{"compound": "Rb2NaCoF6", "space_group": "No. 71", "method": "r²SCAN+U", "shortest Co–F bond length [Å]": 1.91, "shortest Na–F bond length [Å]": 2.27, "shortest Rb–F bond length [Å]": 2.95}
{"compound": "Y3Fe2B2N3", "space_group": "No. 139", "method": "DFT-r2SCAN", "G [GPa]": 116, "Young's modulus (Y) [GPa]": 283, "Poisson's ratio ν": 0.22, "theoretical density [g/cm3]": 6.02, "inverse volume compressibility [GPa]": 166, "A^U": 0.43}
{"compound": "body-centered cubic Nb", "system": "-1% uniaxial strain along [001]", "method": "LAK", "volume per atom [Å³/atom]": 19, "experiment": "unstrained Nb (Im-3m): volume = 17.98 Å³/atom (diffraction)"}
{"compound": "β-MoO3", "space_group": "No. 14", "method": "DFT-r2SCAN", "dω/dP of the highest-frequency phonon [cm-1/GPa]": -2.2, "−d ln ω_max/d ln V": -0.05, "incompressibility [GPa]": 25}
{"compound": "SrCaZn2As3", "space_group": "C2/m", "method": "DFT-r2SCAN", "energy offset between the first and second valence bands [eV]": 0.29}
{"compound": "ZnTaNbO6", "space_group": "No. 163", "method": "r²SCAN shifted to the HSE06 gap", "RI at 589 nm (polarization ⊥ c)": 2.33, "nc(589 nm)": 2.12}
{"compound": "Ga5P2As3", "space_group": "C2", "method": "M06-SX", "calculated Eg [eV]": 2.1, "experiment": "GaAs0.6P0.4 (alloy, F-43m): band gap = 1.91 eV (300 K)"}
{"compound": "RbHgBiCl6", "space_group": "No. 149", "method": "MS-PBEl", "electron effective mass m* [m0]": 1.50}
{"compound": "TaZrN", "space_group": "No. 129", "method": "PET-OMAD-S (machine-learned potential)", "volume per atom [Å³/atom]": 15}
{"compound": "Y2PdAu", "space_group": "No. 123", "method": "DFT-r2SCAN", "shortest Y–Au bond length [Å]": 3.07, "shortest Y–Pd bond length [Å]": 3.07}
{"compound": "Ba2GeS5", "space_group": "No. 8", "method": "r²SCAN+rVV10", "elastic tensor component C46 [GPa]": 2.2}
{"compound": "BaLi2Se2", "space_group": "No. 139", "method": "WC", "electron effective mass m* [m0]": 0.43}